Computed values

HSE run on AsSBr in P21/c finished: calculated least direct gap = 2.92 eV, calculated band gap with spin-orbit coupling = 2.76 eV [lab value: AsSBr (phase not stated): optical gap = 2.67 eV (absorption edge)]
HSE run on PaK5Se5 in C2/m, No. 12 finished: calculated least direct gap = 2.67 eV, calculated band gap with spin-orbit coupling = 2.38 eV, calculated least direct gap with spin-orbit coupling = 2.38 eV
HSE run on CrNdS3 in Pnma, No. 62 (remark: 4f levels left out) finished: calculated least direct gap = 1.01 eV
HSE run on rhombohedral BaTiO3 in R3m finished: calculated least direct gap = 4.51 eV, density = 5.98 g/cm³, energy above competing phases = -29 meV/atom [lab value: BaTiO3 (phase not stated): density = 6.02 g/cm³ (with 0.45 wt% Fe2O3); BaTiO3 (tetragonal, P4mm): smallest direct gap = 3.05 eV (single crystal, 298 K, from k^2 extrapolation, optical absorption edge)]
HSE run on Zn2GeAs4 in Pnma, No. 62 finished: calculated least direct gap = 1.32 eV, calculated band gap with spin-orbit coupling = 0.97 eV
r²SCAN+U run on Fe5Na3O9 in C2/c, No. 15 finished: calculated least direct gap = 2.63 eV
HSE run on CrCu2BaS4 in I222, No. 23 finished: calculated least direct gap = 1.31 eV
HSE run on Ti3La4O12 in R-3, No. 148 finished: calculated least direct gap = 4.65 eV, calculated band gap with spin-orbit coupling = 4.62 eV, density = 6.37 g/cm³, energy above competing phases = 28 meV/atom [lab value: band gap = 3.9 eV (powder, diffuse reflectance), optical gap = 3.9 eV (at an unstated temperature, from a diffuse-reflectance Tauc plot, on a powder)]
HSE run on Zr3GeO8 in I-42m, No. 121 finished: calculated least direct gap = 5.92 eV, calculated band gap with spin-orbit coupling = 5.72 eV
HSE run on GaInMgTe4 in I-4, No. 82 finished: calculated least direct gap = 2.16 eV, calculated band gap with spin-orbit coupling = 1.85 eV
HSE run on PdZnLi2F8 in Cmmm, No. 65 finished: calculated least direct gap = 3.63 eV, calculated band gap with spin-orbit coupling = 3.43 eV
LAK run on NbCsB2O6 in Pmn21, No. 31 finished: calculated least direct gap = 4.19 eV
HSE run on UPr2Ba3As6 in C2/m, No. 12 (remark: 4f levels left out) finished: calculated least direct gap = 1.04 eV, calculated band gap with spin-orbit coupling = 0.85 eV, calculated least direct gap with spin-orbit coupling = 0.94 eV
r²SCAN run on beta-NaFeO2-type lithium indium diselenide finished: calculated least direct gap = 2.17 eV [lab value: band gap = 2.86 eV (orthorhombic, direct)]
HSE run on Ba6N2Te3 in R-3c, No. 167 finished: calculated least direct gap = 2.45 eV, calculated band gap with spin-orbit coupling = 2.32 eV, calculated least direct gap with spin-orbit coupling = 2.35 eV
r²SCAN run on LiGdRhSb in F-43m finished: calculated least direct gap = 1.09 eV, calculated band gap with spin-orbit coupling = 0.83 eV
HSE run on BiAgRbBr6 in C2, No. 5 finished: calculated least direct gap = 1.29 eV, calculated band gap with spin-orbit coupling = 1.11 eV
HSE run on Rb2MnI2Cl4 in I4/mmm finished: calculated least direct gap = 1.17 eV
HSE run on Cu3O6As in Cmc21, No. 36 finished: calculated least direct gap = 2.73 eV
HSE run on PtLiRbBr6 in P312, No. 149 finished: calculated least direct gap = 2.82 eV, calculated band gap with spin-orbit coupling = 2.69 eV, calculated least direct gap with spin-orbit coupling = 2.71 eV
HSE run on Ho(CH3ON)2(HCO2)3 in C2, No. 5 (remark: 4f levels left out) finished: calculated least direct gap = 6.49 eV
r²SCAN run on ThCu2Na2Se4 in C2/m, No. 12 finished: calculated least direct gap = 1.00 eV, calculated band gap with spin-orbit coupling = 1.00 eV
r²SCAN+rVV10 run on C5H5ON3 in P-1, No. 2 finished: calculated least direct gap = 2.63 eV
HSE run on MnBi4Se7 in C2/m, No. 12 finished: calculated least direct gap = 1.35 eV